Calculated properties

NbTlS3 (space group P63mc, No. 186) by r2SCAN => net magnetic moment μ 0.0 μ_B/atom
rock-salt sodium bromide (space group Fm-3m, No. 225), uniaxial strain ∥ [001]: +1% by r2SCAN => V/N 26 Å^3/atom [measured: unstrained NaBr (Fm-3m): volume 26.65 Å³/atom (305 K, diffraction)]
(105) Th2BiN2 surface (space group I4/mmm, No. 139) by r2SCAN+rVV10 => surface energy per unit area 1.2 J/m^2
antiperovskite Ca3SbN by r2SCAN, without spin-orbit coupling, averaged at 300 K => average hole effective mass 0.32 m₀
Ba3HfSb2O9 (space group P3m1) by r2SCAN => volumetric mass density 7.16 g cm⁻³, decomposition energy ΔEd (compound minus competing phases) 68 meV atom⁻¹, E_coh per atom 5.55 eV per atom
Lu2CsF7 (space group R-3m, No. 166) by r2SCAN => volumetric mass density 6.34 g cm⁻³, decomposition energy ΔEd (compound minus competing phases) 85 meV atom⁻¹, E_coh per atom 5.61 eV per atom
α-alane (aluminum hydride), under 5 GPa pressure by PBEsol => electron effective mass m* 0.33 m₀
LuNaSe2 (space group R-3m, No. 166) by HSE06 => net magnetic moment μ 0.0 μ_B/atom
strontium fluoride, slab cut parallel to the (110) plane, approximately 8 Å thick by HSE06@PBE => computed band gap 7.6 eV
Mo3InSe3 (space group P63/m), Bi substituting for In, 1 in 4 by r2SCAN => computed HOMO-LUMO gap 0.000 eV
AlNaI2Cl2 (space group P3121, No. 152) by PBE => volumetric mass density 2.49 g cm⁻³, decomposition energy ΔEd (compound minus competing phases) 25 meV atom⁻¹, E_coh per atom 2.95 eV per atom
Fe4Co5Ge3 (space group I-4m2) by r2SCAN => net magnetic moment μ 1.4 μ_B/atom